Ac<sub>2</sub>RhBi<sub>2</sub> in Pn-3m by the learned potential PET-MAD, at its own relaxed structure and not DFT's => V<sub>0</sub> (MLIP-relaxed structure) 34.36 Å³/atom, E<sub>f</sub> (MLIP energies, MLIP-relaxed geometries) -0.902 eV/atom, ML-potential decomposition energy (negative if stable, all structures relaxed with the same potential) 85 meV/atom
PaCoGaH2 in P-6m2 by the learned potential PET-OMATPES, at its own relaxed structure and not DFT's => V<sub>0</sub> (MLIP-relaxed structure) 11.90 Å³/atom, E<sub>f</sub> (MLIP energies, MLIP-relaxed geometries) -0.277 eV/atom, ML-potential decomposition energy (negative if stable, all structures relaxed with the same potential) 118 meV/atom
AgFe<sub>2</sub>OF<sub>5</sub> in Pmma by the learned potential PET-OMATPES, at its own relaxed structure and not DFT's => V<sub>0</sub> (MLIP-relaxed structure) 12.66 Å³/atom, E<sub>f</sub> (MLIP energies, MLIP-relaxed geometries) -2.052 eV/atom, ML-potential decomposition energy (negative if stable, all structures relaxed with the same potential) 38 meV/atom
Tc8GaN in P-6m2 by the learned potential PET-MAD, at its own relaxed structure and not DFT's => V<sub>0</sub> (MLIP-relaxed structure) 13.46 Å³/atom, E<sub>f</sub> (MLIP energies, MLIP-relaxed geometries) -0.055 eV/atom, ML-potential decomposition energy (negative if stable, all structures relaxed with the same potential) 98 meV/atom
NaTlI in Cmcm by the learned potential PET-MAD, at its own relaxed structure and not DFT's => V<sub>0</sub> (MLIP-relaxed structure) 34.36 Å³/atom, E<sub>f</sub> (MLIP energies, MLIP-relaxed geometries) -0.918 eV/atom, ML-potential decomposition energy (negative if stable, all structures relaxed with the same potential) 75 meV/atom
Rh<sub>3</sub>TiSe<sub>6</sub> in P-31c by the learned potential PET-MAD, at its own relaxed structure and not DFT's => V<sub>0</sub> (MLIP-relaxed structure) 19.88 Å³/atom, E<sub>f</sub> (MLIP energies, MLIP-relaxed geometries) -0.745 eV/atom, ML-potential decomposition energy (negative if stable, all structures relaxed with the same potential) -6 meV/atom
Mn2Cu3Sb in P4/nmm by the learned potential PET-OMATPES, at its own relaxed structure and not DFT's => V<sub>0</sub> (MLIP-relaxed structure) 14.35 Å³/atom, E<sub>f</sub> (MLIP energies, MLIP-relaxed geometries) -0.030 eV/atom, ML-potential decomposition energy (negative if stable, all structures relaxed with the same potential) 130 meV/atom
Ag<sub>2</sub>BeI<sub>4</sub> in I-42m by the learned potential PET-MAD, at its own relaxed structure and not DFT's => V<sub>0</sub> (MLIP-relaxed structure) 35.76 Å³/atom, E<sub>f</sub> (MLIP energies, MLIP-relaxed geometries) -0.424 eV/atom, ML-potential decomposition energy (negative if stable, all structures relaxed with the same potential) 38 meV/atom
SrVReO6 in P4/nmm by the learned potential PET-OMATPES, at its own relaxed structure and not DFT's => V<sub>0</sub> (MLIP-relaxed structure) 12.31 Å³/atom, E<sub>f</sub> (MLIP energies, MLIP-relaxed geometries) -2.400 eV/atom, ML-potential decomposition energy (negative if stable, all structures relaxed with the same potential) 37 meV/atom
Ba3Y2WO9 in P63/mmc by the learned potential PET-MAD, at its own relaxed structure and not DFT's => V<sub>0</sub> (MLIP-relaxed structure) 15.81 Å³/atom, E<sub>f</sub> (MLIP energies, MLIP-relaxed geometries) -3.227 eV/atom, ML-potential decomposition energy (negative if stable, all structures relaxed with the same potential) 61 meV/atom
Ti<sub>2</sub>MoAu in Fm-3m by the learned potential PET-MAD, at its own relaxed structure and not DFT's => V<sub>0</sub> (MLIP-relaxed structure) 16.00 Å³/atom, E<sub>f</sub> (MLIP energies, MLIP-relaxed geometries) -0.318 eV/atom, ML-potential decomposition energy (negative if stable, all structures relaxed with the same potential) 90 meV/atom
Na<sub>3</sub>Ca<sub>2</sub>Pt<sub>9</sub>B<sub>2</sub> in R-3m by the learned potential PET-MAD, at its own relaxed structure and not DFT's => V<sub>0</sub> (MLIP-relaxed structure) 16.74 Å³/atom, E<sub>f</sub> (MLIP energies, MLIP-relaxed geometries) -0.570 eV/atom, ML-potential decomposition energy (negative if stable, all structures relaxed with the same potential) 121 meV/atom
U<sub>2</sub>BN<sub>2</sub> in I4/mmm by the learned potential PET-OMATPES, at its own relaxed structure and not DFT's => V<sub>0</sub> (MLIP-relaxed structure) 12.43 Å³/atom, E<sub>f</sub> (MLIP energies, MLIP-relaxed geometries) -1.027 eV/atom, ML-potential decomposition energy (negative if stable, all structures relaxed with the same potential) 335 meV/atom
SrAuSb in P-6m2 by the learned potential PET-MAD, at its own relaxed structure and not DFT's => V<sub>0</sub> (MLIP-relaxed structure) 28.58 Å³/atom, E<sub>f</sub> (MLIP energies, MLIP-relaxed geometries) -0.978 eV/atom, ML-potential decomposition energy (negative if stable, all structures relaxed with the same potential) 38 meV/atom; vs experimental value: SrAuSb (P63/mmc): volume 27.40 Å³/atom (diffraction)
SrSn2ICl5 in Ama2 by the learned potential PET-MAD, at its own relaxed structure and not DFT's => V<sub>0</sub> (MLIP-relaxed structure) 29.37 Å³/atom, E<sub>f</sub> (MLIP energies, MLIP-relaxed geometries) -1.611 eV/atom, ML-potential decomposition energy (negative if stable, all structures relaxed with the same potential) 11 meV/atom
CuSO4 in P4/n by the learned potential PET-MAD, at its own relaxed structure and not DFT's => V<sub>0</sub> (MLIP-relaxed structure) 13.13 Å³/atom, E<sub>f</sub> (MLIP energies, MLIP-relaxed geometries) -1.102 eV/atom, ML-potential decomposition energy (negative if stable, all structures relaxed with the same potential) 52 meV/atom; vs experimental value: CuSO4 (Pnma): volume 11.36 Å³/atom (diffraction); CuSO4 (chalcocyanite, Pnma): formation enthalpy -184.36 kcal/mol
Cs2Ru3Ge3 in P-6m2 by the learned potential PET-MAD, at its own relaxed structure and not DFT's => V<sub>0</sub> (MLIP-relaxed structure) 27.02 Å³/atom, E<sub>f</sub> (MLIP energies, MLIP-relaxed geometries) -0.156 eV/atom, ML-potential decomposition energy (negative if stable, all structures relaxed with the same potential) 76 meV/atom
Rb<sub>2</sub>Sc<sub>9</sub>Se<sub>9</sub> in I4/mmm by the learned potential PET-MAD, at its own relaxed structure and not DFT's => V<sub>0</sub> (MLIP-relaxed structure) 24.48 Å³/atom, E<sub>f</sub> (MLIP energies, MLIP-relaxed geometries) -1.596 eV/atom, ML-potential decomposition energy (negative if stable, all structures relaxed with the same potential) 78 meV/atom
NaNi<sub>2</sub>Al<sub>3</sub>O<sub>9</sub> in P-3 by the learned potential PET-OMATPES, at its own relaxed structure and not DFT's => V<sub>0</sub> (MLIP-relaxed structure) 9.19 Å³/atom, E<sub>f</sub> (MLIP energies, MLIP-relaxed geometries) -2.174 eV/atom, ML-potential decomposition energy (negative if stable, all structures relaxed with the same potential) 71 meV/atom
Mn<sub>2</sub>Ni<sub>2</sub>GaSb in P4/nmm by the learned potential PET-OMATPES, at its own relaxed structure and not DFT's => V<sub>0</sub> (MLIP-relaxed structure) 14.24 Å³/atom, E<sub>f</sub> (MLIP energies, MLIP-relaxed geometries) -0.236 eV/atom, ML-potential decomposition energy (negative if stable, all structures relaxed with the same potential) 183 meV/atom
Ta<sub>3</sub>Rh<sub>3</sub>Si<sub>2</sub>B in P-62m by the learned potential PET-MAD, at its own relaxed structure and not DFT's => V<sub>0</sub> (MLIP-relaxed structure) 13.75 Å³/atom, E<sub>f</sub> (MLIP energies, MLIP-relaxed geometries) -0.676 eV/atom, ML-potential decomposition energy (negative if stable, all structures relaxed with the same potential) 177 meV/atom
NiZr<sub>2</sub>S<sub>3</sub> in P6<sub>3</sub>/mmc by the learned potential PET-OMATPES, at its own relaxed structure and not DFT's => V<sub>0</sub> (MLIP-relaxed structure) 19.04 Å³/atom, E<sub>f</sub> (MLIP energies, MLIP-relaxed geometries) -1.393 eV/atom, ML-potential decomposition energy (negative if stable, all structures relaxed with the same potential) 154 meV/atom
RuBe<sub>3</sub> in Pm-3n by the learned potential PET-MAD, at its own relaxed structure and not DFT's => V<sub>0</sub> (MLIP-relaxed structure) 9.69 Å³/atom, E<sub>f</sub> (MLIP energies, MLIP-relaxed geometries) -0.085 eV/atom, ML-potential decomposition energy (negative if stable, all structures relaxed with the same potential) 286 meV/atom
CsRh<sub>3</sub>Bi<sub>5</sub> in P6/mmm by the learned potential PET-MAD, at its own relaxed structure and not DFT's => V<sub>0</sub> (MLIP-relaxed structure) 29.65 Å³/atom, E<sub>f</sub> (MLIP energies, MLIP-relaxed geometries) -0.286 eV/atom, ML-potential decomposition energy (negative if stable, all structures relaxed with the same potential) 2 meV/atom